Task: estimate the r2SCAN+rVV10 result for Ba2AlPuS5 (Cmc21).
Answer: magnitude of m$_s$(Pu) with SOC 4.48 μB and total spin moment M$_{spin}$ with spin–orbit coupling (SOC) 4.86 μB per formula unit

Task: estimate the HSE06 result for the potassium thallium tungsten sulfide KTlWS$_4$ (P2$_1$/m).
Answer: theoretical E$_g$^dir 2.86 eV, theoretical E$_{gap}$ with SO coupling 2.60 eV and theoretical lowest direct bandgap including spin-orbit interaction 2.81 eV

Task: estimate the r²SCAN result for AcScTeO$_6$ (P312).
Answer: bandgap (r2SCAN, SOC not included) 3.66 eV

Task: estimate the r²SCAN result for the (110) face of lead bismuth vanadium oxide PbBiVO$_5$ (C2/m) (Bi-terminated, with O beneath).
Answer: isotropic surface stress f (tensile positive) -0.6 N/m

Q: What does r²SCAN give for the (111) face of L21 ScPd$_2$Ga (terminated by half a layer of Ga, with Pd beneath)?
A: The E$_{vac}$ − E$_F$ is 4.64 eV.

Q: What does HSE06 give for the copper mercury indium sulfide Cu$_2$HgIn$_2$S$_5$ (Cm)?
A: The mean atomic volume is 22.4 Å3/atom.

Task: estimate the r2SCAN+rVV10 result for CuC$_3$N$_7$H$_4$ (P$\bar{1}$).
Answer: electron occupation of the 1s subshell per hydrogen atom 0.6 and occupied H 1s band centre relative to the VBM -5.71 eV

Q: What does PBEsol give for the strontium tantalum oxide SrTa$_4$O$_{11}$ (P6$_3$22) (P = 16 GPa)?
A: The mean atomic volume is 12.0 Å3/atom.
In the lab, SrTa4O11 (P6322) at ambient pressure shows a volume of 13.05 Å³/atom (295 K, diffraction).

Task: estimate the r²SCAN result for the Sc-Rh-Pt-Zn compound Sc$_4$RhPt$_2$Zn (R$\bar{3}$m) (remark: metallic, and in good metals electrons carry most of the heat).
Answer: Pugh ratio (K/G) 2.51, longitudinal elastic wave velocity (v$_l$) 4.79 km s⁻¹, speed of sound (transverse waves) 2.44 km s⁻¹, average sound velocity 2.74 km s⁻¹, Θ$_D$ 314 K and κ$_L$,min 0.80 W/(m K)

Task: estimate the r2SCAN+rVV10 result for the (001) face of yttrium iron telluride Y$_5$Fe$_2$Te$_2$ (Cmcm) (Te-terminated, with Y beneath).
Answer: E$_{vac}$ − E$_F$ 3.78 eV

Q: What does r²SCAN give for VPdAsO (P4/nmm)?
A: The total magnetic moment per atom is 0.00 μB/atom.

Q: What does r²SCAN give for AcRuSbO (P4/nmm)?
A: The closest Ac–O contact distance is 2.49 angstrom and the closest Ru–Sb contact distance is 2.58 angstrom.

Task: estimate the HSE06 result for LiUO$_2$(AsO$_4$)·4H$_2$O (P4/n).
Answer: high-frequency dielectric constant 2.50, refractive index 1.58, birefringence magnitude 0.053, normal-incidence reflectance below the band gap 0.051 and electronic polarizability volume 17.6 Å³ per formula unit

Q: What does r²SCAN give for amorphous Sn41Zn39Ga20 oxide (remark: a learned potential made the glass)?
A: The static dielectric constant is 13.796.

Q: What does r2SCAN+rVV10 give for C$_{12}$H$_{36}$Br$_2$P$_4$Tc (I$\bar{4}$2m)?
A: The m$_e$* is 16.00 m0.

Q: What does r²SCAN give for the manganese gold sulfide Mn$_5$AuS$_8$ (F$\bar{4}$3m)?
A: The density of states at the Fermi level with spin-orbit coupling is 0.45 per eV per atom.